Crystal; Symmetry; Functional; Remark; ΔE_f [eV per atom]; experiment
CrIr7N16; P1; r2SCAN; -; 0.24; -
La3MgBi5; P6_3/mcm; r²SCAN+rVV10; -; -0.90; -
InTiO3; P2_1/c; r²SCAN+U; -; -2.50; -
Pd8Sn2Sb; C2/m; r2SCAN; -; -0.45; -
TaIrGe; P-42m; GAM; -; 0.04; -
Hf4Ti2PdSb; Pm; r²SCAN-L; -; -0.26; -
GeCrTe3; R-3; r²SCAN+rVV10; -; -0.30; -
Cu2HgSiSeS3; Cm; r2SCAN; -; -0.46; -
Y2BC3; Imm2; RPA@r²SCAN; -; 0.13; -
TiTa2O4N2; P-1; r²SCANh; -; -2.56; -
Ti3Al; P63/mmc; PBEsol; -; -0.28; formation enthalpy -96 kJ/mol
TaPdAl; I4mm; SOGGA; -; -0.54; -
Au2ZnGeTe4; I-42m; rSCAN; doubtful: it includes the strain energy of another functional's geometry; -0.14; -
ScHf2Ga3; Amm2; r2SCAN; -; -0.61; -
CrB-type YGe; Cmcm; HSE06; doubtful: it includes the strain energy of another functional's geometry; -1.00; -
La4NiIn12; Im-3m; r2SCAN; -; -0.57; -
Ca3USc2As6; C2/m; r2SCAN; -; -1.38; -
MgFePt2; P4/mmm; r2SCAN; -; -0.60; -
Ag2In2SSe3; C2; LDA; -; -0.40; -
MgRePd6; I4mm; r²SCAN+rVV10; doubtful: it includes the strain energy of another functional's geometry; -0.14; -
SrCaCuO3; Imm2; r2SCAN; -; -2.35; -
Sn2Bi2Te4S; Cm; r2SCAN; -; -0.23; -
MnCuZnGa; Pmmm; r2SCAN; -; -0.15; -
YScGaN3; Imm2; r²SCAN+rVV10; doubtful: it includes the strain energy of another functional's geometry; -1.43; -